{"formula": "Er4Pt9Al24", "sg": "P-1", "xc": "DFT-r2SCAN", "cell volume per atom [Å³/atom]": 16.8}
{"formula": "NbRuNiAl", "sg": "F-43m", "xc": "DFT-HSE06", "cell volume per atom [Å³/atom]": 13.9}
{"formula": "BiHf17Sn6O48", "sg": "C2", "xc": "DFT-r2SCAN", "cell volume per atom [Å³/atom]": 12.2}
{"formula": "SrNi2(PO4)2", "sg": "P-1", "xc": "r2SCAN+U", "cell volume per atom [Å³/atom]": 11.6, "measured": "volume 11.50 Å³/atom (diffraction)"}
{"formula": "LaGa2", "sg": "I41/amd", "xc": "TPSS", "cell volume per atom [Å³/atom]": 23.5, "measured": "LaGa2 (P6/mmm): volume 23.71 Å³/atom (diffraction)"}
{"formula": "Ba2SnBi2", "sg": "C2/m", "xc": "GAM", "cell volume per atom [Å³/atom]": 43.7}
{"formula": "NaCdPO4", "sg": "Pnma", "xc": "DFT-r2SCAN", "cell volume per atom [Å³/atom]": 12.7, "measured": "NaCdPO4 (Pna21): volume 12.71 Å³/atom (diffraction)"}
{"formula": "KReBr6", "sg": "R-3", "case": "-3% biaxial strain in the (0001) plane", "xc": "PET-OMat-S (machine-learned potential)", "cell volume per atom [Å³/atom]": 34.9}
{"formula": "ordered AlP0.4As0.6", "sg": "I-4m2", "xc": "PET-OMAD-S (machine-learned potential)", "cell volume per atom [Å³/atom]": 21.9}
{"formula": "PbRhH2F8", "sg": "C2/m", "xc": "r2SCAN+rVV10", "cell volume per atom [Å³/atom]": 12.6}
{"formula": "Sc3N2", "sg": "P-3m1", "case": "+1.5% biaxial strain in the (0001) plane", "xc": "PET-OMat-S (machine-learned potential)", "cell volume per atom [Å³/atom]": 14.6}
{"formula": "PrPd2Si", "sg": "Pnma", "xc": "DFT-r2SCAN", "cell volume per atom [Å³/atom]": 18.8}
{"formula": "Li2YTl", "sg": "Fm-3m", "xc": "DFT-r2SCAN", "cell volume per atom [Å³/atom]": 19.8}
{"formula": "zinc-blende AlSb", "case": "-1% uniaxial strain along [110]", "xc": "PBEsol+D3(BJ)", "cell volume per atom [Å³/atom]": 28.6, "measured": "unstrained AlSb (F-43m): volume 28.86 Å³/atom (diffraction)"}
{"formula": "MnAgAuAl", "sg": "F-43m", "xc": "DFT-r2SCAN", "cell volume per atom [Å³/atom]": 16.1}
{"formula": "Hf2Ti2In", "sg": "Pmmm", "xc": "DFT-r2SCAN", "cell volume per atom [Å³/atom]": 20.1}
{"formula": "HfZrMoTiO8", "sg": "P222", "case": "+0.8% uniaxial strain along [010]", "xc": "DFT-HSE06", "cell volume per atom [Å³/atom]": 10.6}
{"formula": "TaRe3", "sg": "P4/nmm", "xc": "r2SCAN+rVV10+SOC", "cell volume per atom [Å³/atom]": 15.4}
{"formula": "MgZn3O4", "sg": "Pmc21", "xc": "DFT-r2SCAN", "cell volume per atom [Å³/atom]": 11.9}
{"formula": "MoGaO2", "sg": "R-3m", "xc": "DFT-PBEsol", "cell volume per atom [Å³/atom]": 11.3}
{"formula": "La2Pt4Ga3", "sg": "Cmce", "xc": "DFT-r2SCAN", "cell volume per atom [Å³/atom]": 19.1}
{"formula": "Zr6PtPd", "sg": "Pm-3", "xc": "DFT-PBEsol", "cell volume per atom [Å³/atom]": 19.6}
{"formula": "Rb2GaH5", "sg": "I4mm", "xc": "HISS", "cell volume per atom [Å³/atom]": 18.2}
{"formula": "H4B2O4", "sg": "P21/c", "xc": "BLYP", "remark": "it relaxed far from the starting structure", "cell volume per atom [Å³/atom]": 24.3, "measured": "volume 8.98 Å³/atom (273 K, diffraction)"}